The first ionization energy is 944 kJ/mol for arsenic, 703 kJ/mol for bismuth, 1170 kJ/mol for xenon, 614 kJ/mol for Es, 534 kJ/mol for cerium and 762 kJ/mol for germanium.